Calculated properties

We ran HSE06 hybrid DFT on tetragonal Gd4Te7 (P-4m2) and found that its phonon mean-free-path at a normalised accumulated thermal conductivity of 0.5 at room temperature (Peierls–Boltzmann equation, HSE06) is 4.7 nm, its 4ph share of the total scattering rate of heat-carrying phonons at room temperature (HSE06 phonon BTE) is 4.6 % and its κL/κL,bulk for a grain size of 50 nm (HSE06, 300 K) is 87.4 %. When the (10-10) surface of Ba3Fe2PtO9 (P63mc) (ending in half a plane of Ba2Fe2 over O, from the bulk band edges) is calculated with HSE06 hybrid DFT, the surface EA is 3.12 eV. When triclinic Re2P5 (P-1) is calculated with r2SCAN meta-GGA, the nearest-neighbour P–P distance is 2.10 Å and the dNN(Re–P) is 2.27 Å. When beta-mercuric sulfide (F-43m) is calculated with QSGW, the Eg^dir (QSGW) is 0.65 eV. In the lab, HgS (F-43m) shows an optical gap of 0.54 eV (film, absorption edge from transmission and reflection). When monoclinic La4Al2O9 (P21/c) (nonmagnetic calculation) is calculated with r2SCAN meta-GGA, the formation enthalpy is -3.63 eV/atom. We ran r2SCAN meta-GGA on Sr7CaPd2O12 (R32) and found that its largest linear electro-optic coefficient is 0.59 pm/V, its (n³r)_max is 5.56 pm/V and its highest n³r normalized by the relative permittivity in the field direction is 0.40 pm/V. When a fluorine-on-oxygen substitution in trigonal BaGeTeO6 (P312) (optimal growth conditions for forming the defect) is calculated with r²SCAN with HSE06 band edges (remark: further charges may be stable), the defect formation energy with EF halfway between the VBM and CBM is 0.52 eV. We ran r2SCAN meta-GGA on tetragonal ordered Ba0.75Ca0.25Au (P4/mmm) and found that its unscreened plasma frequency is 4.25 eV, its rms band velocity at the Fermi level is 5.31 ×10⁵ m/s, its ρλ is 15.7 ×10⁻¹⁶ Ω m², its lowest plasma frequency ωp is 4.24 eV, its plasma frequency along the direction where it is highest is 4.25 eV and its ρ0λ along the best axis is 15.1 ×10⁻¹⁶ Ω m². We ran optPBE-vdW on tetragonal Ba2VO4 (I4/mmm) and found that its near-Fermi-level density of states (DOS, window half-width ≈ 0.4 eV) is 0.440 states/eV per atom, its electron spin polarization in an energy window around EF is 76.28 % and its maximum local spin moment is 0.803 μB. When a ScAuSn(100)/OsAs2(101) junction is calculated with r²SCAN+rVV10 with HSE06 band edges, the barrier height for holes going from ScAuSn to OsAs2 is 0.56 eV and the barrier height for electrons going from OsAs2 to ScAuSn is -0.54 eV. When LiPdF5 (C2/c) is calculated with r2SCAN meta-GGA, the effective hole mass along a direction tilted 11° from the normal to the b–c plane is 5.2 m₀, the hole effective mass along the b axis is 5.3 m₀ and the effective mass of holes at 11° to the c-axis is 23 m₀. We ran r2SCAN meta-GGA on monoclinic Tm2Fe2Si2C (C2/m) (remark: With all its spins parallel, the crystal lies 23 meV per spin above this order in r2SCAN, which is far less than in the model. So its spins don't follow the model, and none of these values can be relied on) and found that its Curie–Weiss temperature excluding 4f moments is -642 K. When trigonal Y3Ga5SiO14 (P3) is calculated with r2SCAN meta-GGA, the energy above the convex hull is 56 meV atom⁻¹, the cohesive energy is 5.88 eV/atom and the mass per unit volume is 5.27 g/cc. When monoclinic Sr4AlNbO8 (P21/c) is calculated with r2SCAN meta-GGA, the electron DOS effective mass is 6.4 m₀, the effective DOS Nc (T = 300 K) is 4.1e+20 per cm³, the energy separation to the next conduction band is 0.00 eV, the hole effective mass mh* is 17 m₀, the hole DOS effective mass is 9.0 m₀ and the valence band effective density of states Nv at room temperature is 6.8e+20 per cm³. When rhombohedral Y3HfAl8 (R3m) is calculated with r2SCAN meta-GGA, the Im ε_inter at ħω = 3 eV is 16 and the Im ε_inter at ħω = 5 eV is 8.0. We ran SevenNet-l3i5 (machine-learned potential) on a (100) slab of tetragonal MnCoZn2 (I4/mmm) (3.6 Å slab) and found that its surface energy per unit area is 1.42 J/m2. When a chlorine-on-oxygen substitution in rhombohedral AgCu3O2 (R-3m) is calculated with HSE06 hybrid DFT (remark: further charges may be stable), the donor level (0/+) above Ev is 1.10 eV and the donor level (0/+) below Ec is 0.85 eV. When tetragonal CaBi2O6 (P42/mnm) is calculated with r²SCAN + spin-orbit coupling (remark: The undoped crystal's own electrons and holes change the coefficient by 10 μV/K or more up to 10¹⁹ per cm³ at 300 K, up to 10²⁰ at 600 K and up to 10²¹ at 900 K, and the second set's often at heavier doping and lower temperature too. Those values, of which some even have their sign reversed, hang on the gap, and on giving electrons and holes the same relaxation time. r2SCAN usually makes a gap too narrow. HSE06 gives these bands a gap of 0.99 eV), the ni at room temperature is 1.5e+18 per cm³, the ni at 600 K is 1.3e+19 per cm³ and the ni at 900 K is 3.7e+19 per cm³. We ran r²SCAN with HSE06 band edges on a vanadium-on-zinc antisite defect in rhombohedral BaZn3V2O8(OH)2 (R-3m) (remark: By its imaginary polar vibration the perfect crystal would distort at 0 K, and these numbers are for the undistorted form) and found that its number of unpaired electrons (q = +3) is 0.00, its number of unpaired electrons (q = +2) is 1, its number of unpaired electrons (q = +1) is 2, its number of unpaired electrons (q = 0) is 3 and its number of unpaired electrons (q = -1) is 4. We ran r²SCAN + spin-orbit coupling on tetragonal Ti2TaCo (P4/mmm) and found that its Ti orbital magnetic moment (spin quantization axis along c) is -0.004 μB, its Co orbital magnetic moment (spin quantization axis along c) is 0.045 μB, its tantalum orbital moment m_orb for S ∥ a is 0.001 μB and its cobalt orbital moment m_orb for S ∥ a is 0.047 μB. We ran r2SCAN meta-GGA on hexagonal Nb4AlC2S (P-6m2) and found that its unscreened intraband plasma energy is 4.48 eV, its minimum unscreened plasma energy over polarizations is 1.74 eV, its ħω of the lowest plasmon is 21.56 eV, its plasmonic FOM (−Re ε/Im ε) at 633 nm is 0.26, its solar absorptance of an opaque sample is 41 % and its visible light transmittance of a 10 nm film is 31 %. We ran r²SCAN + spin-orbit coupling on orthorhombic NbCoNiRh (Pmmm) and found that its Ni orbital magnetic moment (spin quantization axis along b) is 0.006 μB and its Rh orbital magnetic moment (spin quantization axis along b) is 0.008 μB. When cubic TiCrRhAl (F-43m) is calculated with HSE06 hybrid DFT, the computed band gap in one spin channel is 1.54 eV. We ran r2SCAN meta-GGA on a (101) slab of orthorhombic CaMgPd (Pnma) and found that its WF is 2.91 eV.